Simulation summary

r2SCAN+rVV10 gives K3SmSb2 [Ia-3, #206] a formation energy per atom of -0.8 eV atom⁻¹.
HSE06 + spin-orbit coupling predicts that p-type carriers in SrYAgS3 [C2/m, #12] has a Seebeck coefficient (1e+18 cm⁻³ doping, 600 K) of 575 μV K⁻¹, a Seebeck coefficient (1e+19 cm⁻³ doping, 600 K) of 377 μV K⁻¹, a Seebeck coefficient (1e+20 cm⁻³ doping, 600 K) of 181 μV K⁻¹ and a Seebeck coefficient (1e+21 cm⁻³ doping, 600 K) of 24 μV K⁻¹.
r2SCAN with HSE06 band edges gives a Cl_O center in Ba3Hf2O7 [I4/mmm, #139] (at (0, 0, 0.31), Wyckoff 4e, for the growth condition that minimizes the defect's E_f) a formation energy ΔE_f with the Fermi level at the center of the bandgap of 0.22 eV.
Boltzmann equation in r2SCAN+rVV10 gives Sn2TeSe [P21] (temperature: 300) a lattice thermal conductivity (κ_xx + κ_yy + κ_zz)/3 at 300 K (r2SCAN, BTE) of 1.03 W/(m·K), a minimum over directions of the lattice thermal conductivity κ_l at 300 K from r2SCAN Boltzmann transport of 0.65 W/(m·K), a ratio of maximum to minimum directional lattice thermal conductivity at 300 K from the Boltzmann transport equation with the r2SCAN functional of 2.28, an average phonon linewidth-to-frequency ratio at 300 K from the Boltzmann transport equation with r2SCAN of 1.92 % and a relative coherence contribution to the lattice thermal conductivity at 300 K (BTE, r2SCAN) of 13.22 %.
DFT (r2SCAN) gives Mg3Ga2S6 [R3, #146] (remark: signs depend on the cell's orientation) a SHG coefficient d11 of 8.78 pm/V, a SHG coefficient d33 of 3.20 pm/V, a SHG coefficient d31 of -2.63 pm/V and a SHG coefficient d22 of -0.03 pm/V.
r2SCAN+rVV10 predicts that Y2PdTe [Cmcm, #63] has an imaginary dielectric function ε_2 (interband only) at 0.5 eV of 51, an imaginary dielectric function ε_2 (interband only) at 0.75 eV of 20, an imaginary dielectric function ε_2 (interband only) at 1 eV of 16, an imaginary dielectric function ε_2 (interband only) at 1.25 eV of 12, an imaginary dielectric function ε_2 (interband only) at 1.5 eV of 9.5 and an imaginary dielectric function ε_2 (interband only) at 2 eV of 9.3.
PET-OMat-S (machine-learned potential) gives La2Co2CSi2 [C2/m, #12] a bulk modulus K of 94 GPa.
DFT (r2SCAN) gives SrYCu2 [Amm2, #38] a Sr 4d projected DOS at the Fermi level (states/eV per Sr atom) of 0.65, an Y 4d projected DOS at the Fermi level (states/eV per Y atom) of 1.33 and a Cu 3d projected DOS at the Fermi level (states/eV per Cu atom) of 0.070.
DFT (r2SCAN) gives SrCPH6I3 [Pm, #6] an energy above the ground-state hull of 1 meV atom⁻¹, an energy of cohesion of 3.19 eV atom⁻¹, a ρ_calc of 3.09 g/cm^3 and a formation energy with SOC of -0.633 eV atom⁻¹.
r2SCAN+U gives CsTaW6SbO24(NO2) [R3] a theoretical energy gap of 1.9 eV.
r2SCAN+rVV10 predicts that BaLaAuSeS2 [Cmcm, #63] (remark: elastically unstable) has an elastic tensor component C44 of -11.6 GPa, an elastic tensor component C55 of 25.2 GPa and an elastic tensor component C66 of 38.5 GPa.
hybrid DFT (HSE06) predicts that C8H12Ag2N4O6S [C2/c, #15] has a theoretical energy gap of 2.6 eV.
r2SCAN, from the optical spectrum gives Mn2Pd5Zn [Pbam, #55] a free-carrier plasma energy of 4.66 eV.
r2SCAN+rVV10 gives C16H13NO5S2Se [P21, #4] an electron effective mass for density of states calculations of 6.9 m0, a conduction band effective density of states N_c at 300 K of 4.5e+20 cm^-3, an E_CB2 − E_CB1 of 0.00 eV, a hole mass of 26 m0, a hole density-of-states effective mass of 11 m0 and an effective density of states in the valence band at 300 K of 9.6e+20 cm^-3.
r2SCAN+rVV10 gives Na2Y2PaS6 [C2/m, #12] a magnetization of 0.043 T.
DFT (r2SCAN) gives amorphous Si74Y18Al8 oxynitride with 8% N (remark: a learned potential made the glass) a theoretical E_g including tail states of 4.176 eV.
r2SCAN+rVV10 gives TlZrTe2 [P-3m1, #164] a magnetic moment per atom of 0.0 μB per atom.
DFT (r2SCAN) gives YAg2CuF8 [P-1, #2] an elastic tensor component C44 of 32.7 GPa, an elastic tensor component C55 of 28.3 GPa, an elastic tensor component C66 of 20.0 GPa, an elastic tensor component C14 of -2.0 GPa, an elastic tensor component C15 of -0.7 GPa and an elastic tensor component C16 of -4.3 GPa.
the Bethe-Salpeter equation for an X-ray absorption spectrum (on r2SCAN's bands) predicts that LiP5 [Pna21, #33] (remark: at one of P's 5 sites) has a Bethe–Salpeter P 1s photoabsorption cross section at the lowest-energy peak of 0.46 Mb.
hybrid DFT (HSE06) gives Ca3WO6 [P21/c, #14] a theoretical energy gap of 4.8 eV. When it is measured, the band gap is 3.6 eV (powder, diffuse reflectance).
DFT (r2SCAN) predicts that GeZr2C3 [P3m1, #156] has an orientationally averaged effective hole mass (harmonic average) of 1.170 m0.
r2SCAN+rVV10 predicts that Cs2Pb2O3 [I213] has a conduction-band effective mass of 0.67 m0.
BLYP gives K2PdO3 [C2/m] (remark: doubtful: it includes the strain energy of another functional's geometry) a formation energy per atom of -1.0 eV atom⁻¹.
r2SCAN+rVV10 with HSE06 band edges gives a ZnPS3/GaS van der Waals heterostructure (remark: this method failed a lab check: barrier for holes) a valence band offset ΔE_v (positive if lower in ZnPS3) of -0.081 eV.
DFT (r2SCAN) predicts that La2NiRh4Sn3 [P-4m2, #115] has a theoretical E_g^SOC of 0.00 eV.
DFT (r2SCAN) gives Sr5Au2Zn [I4/mcm] a magnetic moment per atom of 0.0 μB per atom.
HSE06+D3 predicts that C4Br4S3 [P-1] (-0.75% biaxial strain in the (010) plane) has a unit-cell edge length a of 8.076 Å, a unit cell dimension b of 8.343 Å, a length of lattice vector c of 9.079 Å, a ρ_calc of 2.822 g/cm^3, an average nearest-neighbor distance of 1.706 Å and a shortest Br–X distance (X in the first shell) of 1.848 Å.
r2SCAN+rVV10 with HSE06 band edges predicts that cubic NaF(100) grown on sodalite-type Ca4Al6O13(100) has a valence band offset ΔE_v (positive if lower in Ca4Al6O13) of -1.19 eV and a conduction band offset ΔE_c (positive if lower in Ca4Al6O13) of 2.05 eV.
r2SCAN+rVV10 and r2SCAN gives NO3Br [P212121, #19] an electron Fröhlich coupling constant of 3.30, an electron-polaron binding energy E_b of 133 meV, a hole–LO-phonon Fröhlich coupling α_h of 4.64, a hole polaron binding energy of 204 meV and an average LO phonon energy of 42 meV.
r2SCAN + spin-orbit coupling predicts that CrCoNi [Imm2, #44] has a Co orbital moment for magnetization along the b axis of 0.064 μB and a Ni orbital moment for magnetization along the b axis of 0.002 μB.
r2SCAN with HSE06 band edges gives a Li_Sr center in SrCu2GeS4 [P3221, #154] an E(0/-) - E_VBM of 0.08 eV and an E_CBM - E(0/-) of 2.31 eV.
AM05 predicts that Ga3BN3As [P3m1] has a cell volume per atom of 13 Å^3/atom.